Computed values

Ba2MgAsP [Cmc21] by HSE06 => computed direct band gap 1.79 eV
Fr2PdH4 [P42/mnm] by HSE06 => computed direct band gap 4.25 eV, computed electronic band gap Eg with SOC included 4.22 eV, computed min. direct gap (incl. SOC) 4.22 eV
Sr2ZnPtO6 [R-3] by HSE06 => computed direct band gap 0.73 eV
Gd3FeGaS7 [P63] by HSE06 => computed direct band gap 2.74 eV
Sc2Ge2O7 [C2/c] by HSE06 => computed direct band gap 6.33 eV, computed electronic band gap Eg with SOC included 6.31 eV
RbAg2Zn2Br7 [R32] by HSE06 => computed direct band gap 3.98 eV, computed electronic band gap Eg with SOC included 3.93 eV
MgTiTeO6 [P312] by HSE06 => computed direct band gap 4.18 eV, computed electronic band gap Eg with SOC included 4.12 eV
BiAsO2S [P21/c] by r2SCAN+D4 => computed direct band gap 2.54 eV
CsRuBr6 [F-43m] by r2SCAN+rVV10 => computed direct band gap 0.28 eV
TaSbO4 [Pnna] by r²SCAN => computed direct band gap 3.48 eV, computed electronic band gap Eg with SOC included 3.35 eV; vs experiment: TaSbO4 (Pna21): band gap 3.7 eV (powder, diffuse reflectance)
LiAg5Br2Cl4 [Amm2] by r2SCAN+rVV10 => computed direct band gap 1.64 eV
Bi2O2Se [I4/mmm], at the r²SCAN equilibrium geometry by DD-RSH-CAM with spin-orbit coupling => computed direct band gap 1.67 eV
nitratine (NaNO3) [R-3c] by HSE06 => computed direct band gap 5.45 eV, computed electronic band gap Eg with SOC included 5.16 eV
Ra2TcF8 [C2/m] by HSE06 => computed direct band gap 5.44 eV
ZnAl2O4 spinel [Fd-3m] by HSE06 => computed direct band gap 6.04 eV
Ag4CuF6 [P4/mnc] by HSE06 => computed direct band gap 2.43 eV
BaAgInTe3 [P21/m] by HSE06 => computed direct band gap 1.02 eV, computed electronic band gap Eg with SOC included 0.86 eV, computed min. direct gap (incl. SOC) 0.86 eV
CuZn2GaO4 [Pmn21] by HSE06 => computed direct band gap 1.67 eV
LaCoF7 [P21/c] by HSE06 => computed direct band gap 3.73 eV
Gd2PuO6 [Immm] by HSE06 => computed direct band gap 1.56 eV
CH6BeCl3P [Pc] by HSE06 => computed direct band gap 6.78 eV, computed electronic band gap Eg with SOC included 6.71 eV
CrAsO4 [Cmcm] by HSE06 => computed direct band gap 3.96 eV
Cs5TlF6 [C2/m] by HSE06 => computed direct band gap 6.30 eV, computed electronic band gap Eg with SOC included 5.80 eV, computed min. direct gap (incl. SOC) 5.80 eV
CsRbI2 [P4/mmm] by r2SCAN+rVV10 => computed direct band gap 4.56 eV, computed electronic band gap Eg with SOC included 4.24 eV
VW2Te2Se4 [P3m1] by HSE06 => computed direct band gap 0.76 eV
KYMgBr6 [P-31c] by HSE06 => computed direct band gap 5.55 eV, computed electronic band gap Eg with SOC included 5.39 eV, computed min. direct gap (incl. SOC) 5.39 eV
BiCd3GaO6 [R3m] by HSE06 => computed direct band gap 2.40 eV, computed electronic band gap Eg with SOC included 1.04 eV, computed min. direct gap (incl. SOC) 2.33 eV
ilmenite NaBiO3 [R-3], on the r2SCAN structure by G0W0 from PBE => computed direct band gap 2.93 eV
Lu2Te3 [Fddd] by HSE06 => computed direct band gap 1.10 eV, computed electronic band gap Eg with SOC included 0.74 eV, computed min. direct gap (incl. SOC) 0.74 eV
Y6MoO12 [R-3] by HSE06 => computed direct band gap 3.69 eV
C20H14MnO10 [P-1] by HSE06 => computed direct band gap 2.38 eV
Ba2OsO6 [Fm-3m] by r²SCAN => computed direct band gap 1.42 eV